Simulation summary

CsMnI3 (P63/mmc, hexagonal), (10-10)-oriented surface, CsI termination above 2 I by r2SCAN+U+rVV10 => surface energy γ 0.16 J m-2
KZnF3 (110) (Pm-3m) on top of CaF2 (110) (Fm-3m) by r2SCAN+rVV10 => work of separation 0.79 J m-2, closest atomic contact across the interface 2.25 Å, interfacial dipole 1.87 eV
ordered Cd0.4Hg0.2Mg0.4S0.8Se0.2 (C2, monoclinic), C2 ordering, 56% unlike pairs by PET-OMAD-S (machine-learned potential) => energy per atom referenced to the Imm2 atomic arrangement 3.005 meV atom⁻¹
Cd2HgSe2Te (Imm2, orthorhombic) by PET-MAD-S 1.6 (machine-learned potential) => volume 31.1 Å³ per atom
TaV3C4 (Pm-3m, cubic) by HSE06 hybrid DFT (remark: without LO-TO splitting) => ω_max(Γ) 791 cm⁻¹
Ga4Al2N4SbP (Cm, monoclinic) by DFT (PBEsol) => volume 14.5 Å³ per atom
Zr5Al3 (I4/mcm, tetragonal), (100)-oriented surface, Zr termination above Al by r2SCAN meta-GGA => Δz of surface Zr (positive away from the slab center) -0.26 Å
Rh2CoAl (P4/mmm, tetragonal) by r2SCAN meta-GGA => site-projected magnetic moment of Rh 0.50 μB, site-projected magnetic moment of Co 2.31 μB
HoCrCoSi2 (P4/nmm, tetragonal), double counting: fixed, bands: pbesol, kelvin: 600 by PBEsol+DMFT at 600 K with a fixed double counting, paramagnetic (remark: 4f levels left out; 4f moments left out) => DMFT bandgap E_g in the PM phase 0.0 eV, DMFT mass renormalization 3.43, electronic specific heat coefficient γ per formula unit from dynamical mean-field theory 45.5 mJ/(mol K²), DMFT local moment m_loc on long timescales 1.93 μB, DMFT instantaneous local magnetic moment 2.75 μB
SrMgBe2F8 (C2/m) by r2SCAN shifted to the HSE06 gap => static refractive index n(0) 1.37, clamped-ion dielectric permittivity ε(∞) 1.88, real part of the complex refractive index at 589 nm 1.38, birefringence Δn at long wavelengths 0.012, birefringence Δn at 589 nm 0.013, Abbe number V_d 130
LiCaP (P-6m2, hexagonal) by AFQMC on cohesion (against r2SCAN) => cohesive energy correction ΔE_coh from AFQMC -0.09 eV/atom
Nb3IrN (Cmcm) by r2SCAN meta-GGA (remark: elastically unstable) => ρ_calc 11 g/cm³
α-Al2O3 (R-3c), C on Al's site next to F on O's site by PBE0 (remark: C_Al–F_O(-3) has rearranged away from the named sites; C_Al–F_O(-4) can rearrange into a lower defect; C_Al–F_O(-4) has rearranged away from the named sites; C_Al–F_O(-4) may not be converged; C_Al–F_O can rearrange into a lower defect) => (-3/-4) charge transition level above the VBM 6.96 eV
MnFeCoNi (R3m) by PBEsol+DMFT => highest long-lived on-site d-electron moment in the paramagnetic (PM) phase 1.418 μB, max. instantaneous d moment 2.312 μB, ratio of the quasiparticle effective mass to the band mass 2.334
Eu3(BO3)2F3 (C2/c) by HSE06 hybrid DFT => calculated E_gap 2.88 eV
Y2ZrRh3 (P-3m1, trigonal), (10-10)-oriented surface, thickness t = 12.2 Å by PET-OMat-S (machine-learned potential) => surface energy γ 1.18 J m-2
RhSbO4 (P21/c, monoclinic), absolute temperature 300 K by r2SCAN meta-GGA => upper cut-off frequency enclosing 50% of the integrated spectral thermal conductivity κ(ω) for 100 nm grains 124 cm⁻¹, upper cut-off frequency enclosing 90% of the integrated spectral thermal conductivity κ(ω) for 100 nm grains 267 cm⁻¹
C8H24MnN2Se10Sn4 (I-4, tetragonal) by r2SCAN+rVV10 => G-modulus 7.4 GPa, elastic modulus 19.0 GPa, Poisson's coefficient ν 0.28, ρ_calc 3.29 g/cm³, bulk modulus 14.5 GPa, universal anisotropy index A^U 1.1
Cs3SrZn2F9 (P-3m1, trigonal) by r2SCAN meta-GGA => absolute value of the nuclear quadrupole coupling constant of zinc 0.998 MHz, highest Zn NQR frequency 0.299 MHz
ordered Ba0.75Sr0.25TiO3 (I4mm, tetragonal) by r2SCAN meta-GGA => heat of formation -3.41 eV/atom
Tl3WO7 (Cmcm, orthorhombic) by r2SCAN meta-GGA => Fermi-level density of states 0.086 per eV per atom
wurtzite ZnO by HSEsol => volume 11.6 Å³ per atom; vs lab value: volume 11.90 Å³/atom (293 K, diffraction)
W2Mo2CrN5 (P3m1, trigonal), +0.75% uniaxial strain parallel to [0001] by DFT-LDA => density of states N(E) averaged over approximately E_F ± 0.2 eV 0.648 states/eV per atom
Ca4La2Sb3O2 (I4/mmm, tetragonal) by r2SCAN+rVV10 (remark: metallic, and in good metals electrons carry most of the heat) => bulk modulus divided by modulus of rigidity 1.60, longitudinal sound velocity 4.73 km/s, transverse wave speed c_T 2.76 km/s, average acoustic velocity 3.07 km/s, characteristic Debye temperature Θ 309 K, lower limit of lattice thermal conductivity 0.65 W/(m·K)
BaReF6 (R-3m), (11-20) surface, 7.5 Å film by HSE06 hybrid DFT => calculated E_gap 4.02 eV
In2SSe2 (Immm, orthorhombic) by PET-OMat-S (machine-learned potential) => volume 25.9 Å³ per atom
In2Bi (I4/mmm, tetragonal) by r2SCAN+rVV10 => ε′(633 nm) -25, imaginary permittivity ε″ at 633 nm 23
Rb3CuI2 (Immm, orthorhombic) by SG4 => lowest zone-center optical phonon frequency (negative if imaginary) 34.44 cm⁻¹
LaWO4Cl (Pnma, orthorhombic) by r2SCAN shifted to the HSE06 gap => static refractive index n(0) 2.03, clamped-ion dielectric permittivity ε(∞) 4.14, real part of the complex refractive index at 589 nm 2.08, birefringence Δn at long wavelengths 0.041, birefringence Δn at 589 nm 0.044, Abbe number V_d 33
VRu (Pmma) by r2SCAN meta-GGA => free-carrier plasma frequency 2.76 eV, root-mean-square Fermi velocity 3.05 ×10⁵ m/s, interconnect figure of merit ρλ 22.3 ×10⁻¹⁶ Ω m², smallest intraband plasma frequency 1.85 eV, maximum plasma frequency 3.39 eV, ρ × λ (best axis) 14.9 ×10⁻¹⁶ Ω m²
Y3GaSe6 (Cmc21) by r2SCAN+rVV10 => d_NN(Ga–Se) 2.39 Å, d_NN(Y–Se) 2.79 Å
C9H9N3O2 (P-1) by r2SCAN+rVV10 => incompressibility 15 GPa